Simulation summary

Calculations on sulvanite Cu3NbSe4 in P-43m with DFT-HSE06 yield an ion-clamped dielectric constant of 5.90, a minimum optical phonon frequency at q = 0 of 73 cm^-1, an ω<sub>max</sub>(Γ) with LO–TO splitting of 328 cm^-1 and a 1/ε<sub>∞</sub> − 1/ε_0 of 0.0078.
Calculations on Sn<sub>3</sub>La<sub>4</sub> in No. 220 with a learned potential, quasi-harmonic to first order, on a structure that the potential relaxed and DFT didn't yield an α<sub>c</sub> (300 K, MLIP) of 10.0 ppm/K.
With r2SCAN+rVV10, we obtain for YB<sub>2</sub>C in No. 135 an α<sub>sol</sub> (flat surface) of 53 %, a −ε′/ε″ (633 nm) of 0.00, a reflectance at 633 nm of 39 %, a visible light transmission (VLT) at 10 nm film thickness of 52 %, a reflectance contrast between polarisations at 633 nm of 11 points and a second-highest principal plasma energy divided by the highest of 0.67.
Calculations on normal spinel SnMg<sub>2</sub>O<sub>4</sub> (under 5 GPa pressure) with DFT-PBEsol yield a static ε<sub>r</sub> of 9. When SnMg2O4 (alloy, Fd-3m) at ambient pressure is measured, the static permittivity is 7.6 (microwave cavity).
Calculations on MoWGeSi in No. 25 with DFT-PBEsol yield a mean atomic volume of 15 Å³ per atom.
With DFT-PBEsol, we obtain for K2NiF6 in Fm-3m a lowest zone-center optical phonon frequency (negative if imaginary) of 66.72 cm^-1.
With r2SCAN, averaged at 300 K, we obtain for SiO<sub>2</sub> in No. 227 an avg. m<sub>h</sub>* of 1.79 m0.
With DFT-r2SCAN, we obtain for CdPdZr₄ in P4/mmm, tetragonal a net magnetic moment μ of 0.0 Bohr magnetons per atom.
With DFT-r2SCAN, we obtain for RuZr<sub>2</sub>Si<sub>2</sub> in No. 127 a formation energy from the elements of -1.0 eV atom⁻¹.
With DFT-r2SCAN, we obtain for BePt<sub>2</sub>Gd in No. 62 a density of 14.11 g/cc, a cohesive energy of 5.81 eV atom⁻¹ and a D(E<sub>F</sub>) of 0.38 per eV per atom.
Calculations on B3 ZnO (uniaxial [001] strain of -2%) with Tersoff (force field) yield a mean atomic volume of 12 Å³ per atom. In the lab, unstrained ZnO (P63mc) shows a volume of 11.90 Å³/atom (298 K, diffraction).
Calculations on F replacing O (site 1 of 3) in Zn<sub>3</sub>Mg<sub>2</sub>O<sub>5</sub> in No. 12 (site fraction 1/15) with DFT-PBEsol (remark: doubtful: it includes the strain energy of another functional's geometry) yield a ΔE<sub>sub</sub> of 0.9 eV.